With self-consistent phonons (a learned potential corrected by r2SCAN+rVV10, on DFT's structure as the potential relaxed it when warm), we obtain for AlSiTe3 (P-31m) (temperature: 300) a SCPH lowest static phonon frequency of the superlattice at 300 K with an interatomic potential corrected to the r2SCAN level of 15 cm-1, a static ω of the softest cell-doubling phonon (T = 300 K, SCPH, r²SCAN-corrected ML potential) of 15 cm-1, a static-limit frequency of the softest q = 0 optical phonon at 300 K from SCPH with a machine-learned force field corrected to r²SCAN of 66 cm-1, an anharmonicity measure σ at 300 K from SCPH with an r2SCAN+rVV10-corrected potential of 0.22, a volume at 300 K from SCPH with an r2SCAN-corrected machine-learned potential of 29.50 Å³ per atom and a F_vib(300 K, SCPH, r2SCAN-corrected MLIP) of -29.1 meV atom⁻¹.
With self-consistent phonons (a learned potential corrected by r2SCAN, on DFT's structure as the potential relaxed it when warm), we obtain for 3R-CuInO2 (temperature: 300) a SCPH lowest static phonon frequency of the superlattice at 300 K with an interatomic potential corrected to the r2SCAN level of 32 cm-1, a static ω of the softest cell-doubling phonon (T = 300 K, SCPH, r²SCAN-corrected ML potential) of 32 cm-1, a static-limit frequency of the softest q = 0 optical phonon at 300 K from SCPH with a machine-learned force field corrected to r²SCAN of 123 cm-1, a static frequency of the softest zone-centre optic mode, when that mode is polar, from SCPH at 300 K using an r²SCAN-corrected interatomic potential of 123 cm-1, a σ^A (300 K, SCPH, r²SCAN-corrected ML potential) of 0.23 and a volume at 300 K from SCPH with an r2SCAN-corrected machine-learned potential of 13.77 Å³ per atom. Measurements on it find a volume of 13.60 Å³/atom (diffraction).
Calculations on orthorhombic BaCuScS3 (Cmcm) (temperature: 300) with self-consistent phonons (a learned potential corrected by r2SCAN, on DFT's structure as the potential relaxed it when warm) yield a SCPH lowest static phonon frequency of the superlattice at 300 K with an interatomic potential corrected to the r2SCAN level of 40 cm-1, a static ω of the softest cell-doubling phonon (T = 300 K, SCPH, r²SCAN-corrected ML potential) of 40 cm-1, a static-limit frequency of the softest q = 0 optical phonon at 300 K from SCPH with a machine-learned force field corrected to r²SCAN of 63 cm-1, a σ^A (300 K, SCPH, r²SCAN-corrected ML potential) of 0.26, a volume at 300 K from SCPH with an r2SCAN-corrected machine-learned potential of 21.70 Å³ per atom and a F_vib(300 K, SCPH, r2SCAN-corrected MLIP) of -15.4 meV atom⁻¹.
Calculations on rock salt AgCl (Fm-3m) (temperature: 300) with self-consistent phonons (a learned potential corrected by r2SCAN+rVV10, on DFT's structure as the potential relaxed it when warm) yield a SCPH lowest static phonon frequency of the superlattice at 300 K with an interatomic potential corrected to the r2SCAN level of 16 cm-1, a static ω of the softest cell-doubling phonon (T = 300 K, SCPH, r²SCAN-corrected ML potential) of 26 cm-1, a static-limit frequency of the softest q = 0 optical phonon at 300 K from SCPH with a machine-learned force field corrected to r²SCAN of 110 cm-1, a static frequency of the softest zone-centre optic mode, when that mode is polar, from SCPH at 300 K using an r²SCAN-corrected interatomic potential of 110 cm-1, a lattice anharmonicity σ from SCPH at 300 K, structure optimised using a machine-learned force field corrected to r²SCAN with rVV10 dispersion of 0.46 and a F_vib(300 K, SCPH, r2SCAN-corrected MLIP) of -65.2 meV atom⁻¹.
With self-consistent phonons (a learned potential corrected by r2SCAN, on DFT's structure as the potential relaxed it when warm), we obtain for scheelite-type BaWO4 (temperature: 300) a SCPH lowest static phonon frequency of the superlattice at 300 K with an interatomic potential corrected to the r2SCAN level of 43 cm-1, a static ω of the softest cell-doubling phonon (T = 300 K, SCPH, r²SCAN-corrected ML potential) of 43 cm-1, a static-limit frequency of the softest q = 0 optical phonon at 300 K from SCPH with a machine-learned force field corrected to r²SCAN of 62 cm-1, a σ^A (300 K, SCPH, r²SCAN-corrected ML potential) of 0.21, a volume at 300 K from SCPH with an r2SCAN-corrected machine-learned potential of 17.05 Å³ per atom and a F_vib(300 K, SCPH, r2SCAN-corrected MLIP) of 22.9 meV atom⁻¹.